Reported measurements

- SmBr3 (Cmcm, 16 atoms per cell): unit cell volume (lab-measured) 462.8 Å³, or 28.92 Å³ per atom
- CaCd2As2 (P-3m1, Z = 1, diffraction): unit cell volume (lab-measured) 120 Å³, or 23.99 Å³ per atom
- NaNbN2 (R-3m, hexagonal axes, Z = 3, single crystal, single-crystal diffraction): unit cell volume (lab-measured) 145 Å³, or 12.09 Å³ per atom
- Ag2SeO3 (P21/c, Z = 4, diffraction): unit cell volume (lab-measured) 348.8 Å³, or 14.53 Å³ per atom
- LaOBr (P4/nmm, 6 atoms per cell): unit cell volume (lab-measured) 127.9 Å³, or 21.31 Å³ per atom
- GdMoB4 (Pbam, Z = 4, X-ray diffraction): unit cell volume (lab-measured) 257.5 Å³, or 10.73 Å³ per atom
- LiO3 (Imm2, Z = 2, diffraction): unit cell volume (lab-measured) 78.24 Å³, or 9.78 Å³ per atom
- CaMg2H24Cl6O12 (R-3, hexagonal axes, Z = 3, diffraction): unit cell volume (lab-measured) 1537 Å³, or 11.38 Å³ per atom
- HgBr2 (Cmc21, Z = 4, diffraction): unit cell volume (lab-measured) 390.7 Å³, or 32.56 Å³ per atom
- CuSnH12N2O6 (P-1, Z = 1, diffraction): unit cell volume (lab-measured) 173.3 Å³, or 7.88 Å³ per atom
- FeRh (Pm-3m, Z = 1, 288 K, prepared by melting, X-ray diffraction): unit cell volume (lab-measured) 26.65 Å³, or 13.33 Å³ per atom
- Tl2CdSnSe4 (I-42m, Z = 2, X-ray diffraction): unit cell volume (lab-measured) 444.1 Å³, or 27.76 Å³ per atom
- NbN (cubic, Fm-3m, Z = 4, combustion-synthesized powder): unit cell volume (lab-measured) 84.32 Å³, or 10.54 Å³ per atom
- LaMg3 (Fm-3m, 16 atoms per cell, diffraction): unit cell volume (lab-measured) 418.5 Å³, or 26.16 Å³ per atom
- Cu3N (ReO3 type, Pm-3m, 4 atoms per cell): unit cell volume (lab-measured) 55.18 Å³, or 13.79 Å³ per atom
- Gd2Si2O7 (P-1, Z = 4, diffraction): unit cell volume (lab-measured) 540.7 Å³, or 12.29 Å³ per atom
- ZnSb2O6 (tetragonal, P42/mnm, 18 atoms per cell): unit cell volume (lab-measured) 200.7 Å³, or 11.15 Å³ per atom
- C8H4O6U (C2/c, Z = 4, 293 K, diffraction): unit cell volume (lab-measured) 896.5 Å³, or 11.80 Å³ per atom
- MgSiO3 (Pbca, Z = 16, diffraction): unit cell volume (lab-measured) 834.8 Å³, or 10.43 Å³ per atom
- NaFeF3 (Pnma, Z = 4, X-ray powder diffraction): unit cell volume (lab-measured) 245.1 Å³, or 12.26 Å³ per atom
- CdS (F-43m, Z = 4): unit cell volume (lab-measured) 196.9 Å³, or 24.62 Å³ per atom
- ZnFeH4O2F5 (Imm2, Z = 4, diffraction): unit cell volume (lab-measured) 522.4 Å³, or 10.05 Å³ per atom
- NpH2 (cubic, Fm-3m, Z = 4, 300 K): unit cell volume (lab-measured) 152.9 Å³, or 12.74 Å³ per atom
- Cr3AsN (I4/mcm, Z = 4, diffraction): unit cell volume (lab-measured) 231.7 Å³, or 11.59 Å³ per atom
- Na3UF8 (tetragonal, I4/mmm, 24 atoms per cell): unit cell volume (lab-measured) 327.3 Å³, or 13.64 Å³ per atom
- CrSb (P63/mmc, 4 atoms per cell, single crystal, 120 K, single-crystal X-ray diffraction): unit cell volume (lab-measured) 79.76 Å³, or 19.94 Å³ per atom
- Na2NiH6C4N4O3 (P-1, 80 atoms per cell, 295 K, diffraction): unit cell volume (lab-measured) 988.3 Å³, or 12.35 Å³ per atom
- Na2CdH4Se2O10 (P21/c, Z = 2, diffraction): unit cell volume (lab-measured) 445 Å³, or 11.71 Å³ per atom
- Ca2Ni3Ge2 (Pmma, Z = 2, X-ray diffraction): unit cell volume (lab-measured) 256.3 Å³, or 18.31 Å³ per atom
- Cr3RhN (Pm-3m, 5 atoms per cell, powder): unit cell volume (lab-measured) 57.51 Å³, or 11.50 Å³ per atom
- Ga2MoSe2O10 (Pnma, Z = 4, 293 K, diffraction): unit cell volume (lab-measured) 789.5 Å³, or 13.16 Å³ per atom
- LiCaAs (Pnma, 12 atoms per cell): unit cell volume (lab-measured) 246.3 Å³, or 20.52 Å³ per atom